Calculated properties

Q: What does DFT-r2SCAN give for La3Ga2 (space group P4/mbm)?
A: The calculated electronic band gap is 0.00 eV.

Task: estimate the r2SCAN+rVV10 result for Bi2LiAsTe2 (space group #164) (remark: without spin-orbit coupling).
Answer: calculated electronic band gap 0.69 eV

Q: What does r2SCAN+rVV10 give for V2AlAs3 (space group P63/mcm)?
A: The calculated electronic band gap is 0.00 eV.

Task: estimate the HSEsol+SOC result for TiTaB4 (space group #191).
Answer: calculated electronic band gap 0.00 eV

Q: What does B3LYP give for BiAgP2S6 (space group #2) (remark: it relaxed far from the starting structure)?
A: The calculated electronic band gap is 2.66 eV.
Experiment gives it a band gap of 1.7 eV (powder, 295 K, diffuse reflectance).

Q: What does DFT-r2SCAN give for AgPt2Ge4 (space group #12)?
A: The calculated electronic band gap is 0.00 eV.

Task: estimate the DFT-HSE06 result for a random alloy of CdGe0.625Si0.375As2 (space group I-42d).
Answer: calculated electronic band gap 0.86 eV

Q: What does GW (G0W0@HSE06) give for MnRb2Cl5Br (space group #107)?
A: The calculated electronic band gap is 3.15 eV.

Q: What does DFT-HSE06 give for CdNa6Cl8 (space group #225)?
A: The calculated electronic band gap is 5.60 eV.

Task: estimate the DFT-r2SCAN result for Rh2O3(II)-type diindium trioxide.
Answer: calculated electronic band gap 1.58 eV
In the lab, In2O3 (bixbyite, Ia-3) shows a band gap of 2.9 eV (direct).

Task: estimate the DFT-HSE06 result for IrKRb2Cl6 (space group #87).
Answer: calculated electronic band gap 3.60 eV

Task: estimate the DFT-HSE06 result for PtCuBiSe3 (space group #19).
Answer: calculated electronic band gap 0.97 eV